DFT (r2SCAN) gives strontium niobium nickel arsenide (SrNbNiAs2) (I-4m2) an energy above hull (E_hull) of 85 meV per atom, a cohesive energy per atom of 4.51 eV per atom, an electronic density of states at the Fermi level N(E_F) of 0.69 per eV per atom, a γ_bare of 8.15 mJ/(mol K²) and a density of 6.20 g/cm³.
DFT (r2SCAN) gives magnesium iron ruthenium phosphide (MgFe3Ru3P4) (P-6m2) an energy above hull (E_hull) of 17 meV per atom, a cohesive energy per atom of 4.90 eV per atom, an electronic density of states at the Fermi level N(E_F) of 0.40 per eV per atom, a γ_bare of 10.4 mJ/(mol K²) and a density of 7.17 g/cm³.
r2SCAN+rVV10 predicts that Na2PdCl5 (Cmcm) has an energy above hull (E_hull) of 40 meV per atom, a cohesive energy per atom of 3.03 eV per atom, an electronic density of states at the Fermi level N(E_F) of 0.08 per eV per atom, a γ_bare of 1.44 mJ/(mol K²) and a density of 2.74 g/cm³.
DFT (r2SCAN) predicts that Ca10(PO4)6S (P-3) has a 50 K vibrational entropy of 45 J/(mol K), a 100 K vibrational entropy of 193 J/(mol K), a 200 K vibrational entropy of 504 J/(mol K), a 298 K vibrational entropy of 758 J/(mol K), a 600 K vibrational entropy of 1332 J/(mol K) and a 1000 K vibrational entropy of 1812 J/(mol K).
PBEsol+DMFT gives the (001) facet of hafnium cobalt nitride (Hf2CoN2) (I4/mmm) (17.4 Å thick film) an electronic specific-heat coefficient γ of 7.805 mJ/(mol K²).
r2SCAN+U+rVV10 gives K3Fe2Br8 (P-1) an energy above hull (E_hull) of 55 meV per atom, an electronic density of states at the Fermi level N(E_F) of 0.65 per eV per atom, a γ_bare of 19.9 mJ/(mol K²) and a density of 3.36 g/cm³.
r2SCAN+U gives Fe2O2(TeO3) (P21/c) a heat capacity C_v at 50 K of 20.8 J/(mol K), a heat capacity C_v at 100 K of 61.6 J/(mol K), a heat capacity C_v at 200 K of 123.2 J/(mol K), a heat capacity C_v at 298 K of 154.4 J/(mol K), a heat capacity C_v at 600 K of 185.6 J/(mol K) and a heat capacity C_v at 1000 K of 194.4 J/(mol K).
PBEsol+DMFT gives Hf3Ru2Fe intermetallic (P4/mmm) (under an applied pressure of 12 GPa) an electronic specific-heat coefficient γ of 6.546 mJ/(mol K²).
r2SCAN+rVV10 gives a-HfYON (28 at.% Hf, 7.4 at.% Y, 59.4 at.% O and 5.2 at.% N) (remark: a learned potential made the glass) a vibrational entropy (300 K) of 2.50 k_B per atom and an E_ZPE of 65.5 meV per atom.
r2SCAN+rVV10 predicts that niobium sulfide (Nb5S8) (P312) has an energy above hull (E_hull) of 12 meV per atom, a cohesive energy per atom of 5.83 eV per atom, an electronic density of states at the Fermi level N(E_F) of 0.28 per eV per atom, a γ_bare of 8.5 mJ/(mol K²) and a density of 4.98 g/cm³.
Eliashberg theory (on r2SCAN's linear response, with PBEsol's spin-orbit correction) gives LaRhSn intermetallic (P-62m) a Sommerfeld constant from r2SCAN with any spin-orbit coupling correction included of 13.66 mJ/(mol K²), an anisotropic Migdal–Eliashberg critical temperature T_c (r²SCAN, SOC-corrected where applicable) of 7.2 K, an electron-phonon coupling constant λ of 0.94, a T_c (isotropic Migdal–Eliashberg) of 6.5 K, a r2SCAN pairing gap variation over the Fermi surface, with spin-orbit correction if any of 28 % and a London magnetic penetration depth of the defect-free crystal (r2SCAN plus any SOC correction) of 105 nm. Experimentally, it has a Sommerfeld coefficient of 11.16 mJ/(mol K²) (from the heat capacity, on a single crystal), an electron–phonon coupling constant of 0.57 (single crystal, by McMillan's formula, McMillan formula with mu* = 0.15) and a superconducting temperature of 1.9 K (from the heat capacity, on a single crystal).
r2SCAN+rVV10 gives Ba4PbCl10 (R-3m) a 50 K vibrational entropy of 99 J/(mol K), a 100 K vibrational entropy of 255 J/(mol K), a 200 K vibrational entropy of 478 J/(mol K), a 298 K vibrational entropy of 621 J/(mol K), a 600 K vibrational entropy of 878 J/(mol K) and a 1000 K vibrational entropy of 1068 J/(mol K).